First-principles data

compound  space group  system  lab value  method  remark  result
Al4Fe5Ti  P4/mmm  -  -  DFT (r2SCAN)  -  ρλ along the worst axis 75.4 ×10⁻¹⁶ Ω m²
NiFr2H6  Fm-3m  -  -  DFT (r2SCAN)  -  Bader volume averaged over Fr sites 44.2 Å^3; Bader volume averaged over Ni sites 11.8 Å^3; Bader volume averaged over H sites 10.7 Å^3
anatase (TiO2)  -  F_O-V_Ti complex  -  hybrid DFT (HSE06)  -  E_bind (energy cost of separating the pair) for (F_O–V_Ti)³⁻ formed from F_O⁺ + V_Ti⁴⁻ 0.77 eV
InSbSe3  Cmc21  (0 1 0)-oriented surface  -  the study of adsorption in HSE06+D4 (starting from r2SCAN+rVV10's structures)  at this coverage  HSE06+D4 adsorption energy of hydrogen 1.26 eV
PtRb2As2  C2/c  Li_i⁰ center, 30-atom cell  -  DFT-PBEsol  -  calculated electronic gap between occupied and empty levels 0.118 eV
ScYCS  R3m  (11-20)-oriented surface, 7.1 Å film  -  EV93  -  VBM depth below vacuum 3.09 eV
BiCu2O4  C2/c  -  -  DFT (r2SCAN)  -  N(E) within ~0.4 eV of E_F 0.296 states/eV per atom; degree of spin polarisation around E_F 63.58 %; maximum local spin moment 0.328 Bohr magnetons
SnLa5Ge2  I4/mcm  -  -  DFT (r2SCAN)  -  DOS(E_F) (with SOC) 0.85 per eV per atom
BiSnIn3  C2/m  -  -  r2SCAN+rVV10  -  Im ε_inter at ħω = 3 eV 5.7; Im ε_inter at ħω = 5 eV 3.2
RhAuS2  C2/c  -  -  DFT (r2SCAN)  -  Bader volume averaged over Au sites 24.1 Å^3; Bader volume averaged over Rh sites 13.8 Å^3; Bader volume averaged over S sites 18.0 Å^3
YPaV2O8  I-4m2  -  -  hybrid DFT (HSE06)  -  calculated band gap E_g 1.47 eV
PtMo2  C2/m  -  -  DFT (r2SCAN)  -  Im ε_inter at ħω = 0.5 eV 97; Im ε_inter at ħω = 0.75 eV 78; Im ε_inter at ħω = 1 eV 63; Im ε_inter at ħω = 1.25 eV 51; Im ε_inter at ħω = 1.5 eV 48; Im ε_inter at ħω = 2 eV 38
In3Nb2Hf4C3  C2/c  -  -  DFT (r2SCAN)  -  electric field gradient V_zz at Nb 5.28 ×10²¹ V/m²; electric field gradient asymmetry η at the niobium nucleus 0.25; magnitude of C_Q(Nb) 40.8 MHz; highest-frequency Nb NQR line 6.77 MHz
BiPd6Sb2  P-62m  -  -  DFT (r2SCAN)  -  magnitude of C_Q(Sb) 269 MHz; highest-frequency Sb NQR line 80.8 MHz
Al7Pd16Zr6  Fm-3m  -  -  DFT (r2SCAN)  -  plasma frequency ω_p 2.81 eV; v_F,rms 3.09 ×10⁵ m/s; ρ·λ 20.6 ×10⁻¹⁶ Ω m²
amorphous Ga42Si30W20In8 oxide  -  -  -  r2SCAN+rVV10  a learned potential made the glass; the cells have voids  k_min(300 K) in the Cahill-Pohl model 0.78 W/m-K; high-temperature amorphous limit of thermal conductivity (Cahill–Pohl) 0.84 W/m-K; longitudinal speed of sound 4.20 km s⁻¹; transverse sound velocity 2.33 km s⁻¹
ordered Cd0.25Zn0.75O  P-4m2  -0.5% uniaxial strain along [001]  Cd0.25Zn0.75O (alloy, P63mc): band gap 2.46 eV (film, near-band-edge luminescence)  SCAN  -  calculated band gap E_g 0.61 eV
GeNb2O6  Cc  Cl_O center, site 4a at 0.06 0.08 0.29  -  r2SCAN with HSE06 band edges  further charges may be stable  E(+/0) - E_VBM 2.26 eV
Cs2Ge2S5  C2/c  -  -  r2SCAN+rVV10  -  electron effective mass at 4° from the a axis 0.82 m0; b-axis electron effective mass 0.85 m0; m_e* at 4° from the ab-plane normal 2.0 m0
Cu2Ni7Y3  R-3m  -  -  DFT (r2SCAN)  -  first-neighbor distance r(Ni–Cu) 2.45 angstrom; shortest Ni–Ni bond length 2.48 angstrom; first-neighbor distance r(Y–Ni) 2.83 angstrom; first-neighbor distance r(Y–Cu) 2.87 angstrom
ruarsite (RuAsS)  P21/c  99Ru Mössbauer spectrum  -  DFT (r2SCAN)  -  chemical isomer shift of Ru relative to ruthenium metal -0.38 mm/s; e²qQ for Ru -0.67 mm/s; electric field gradient V_zz at Ru -8.61 ×10²¹ V/m²; electric field gradient asymmetry η at the ruthenium nucleus 0.10
ReSc3O  Cmcm  (1 0 0)-oriented surface  -  DFT (r2SCAN)  -  WF 2.89 eV
AlIr2B2  I4/mmm  -  -  DFT (r2SCAN)  -  calculated energy gap including spin-orbit interaction 0.00 eV
Ni5B2P  I4/mcm  -  -  DFT (r2SCAN)  -  lightness (L*) 76; a* coordinate in CIELAB color space 1; b* coordinate in CIELAB colour space 9; CIELAB chroma C* 9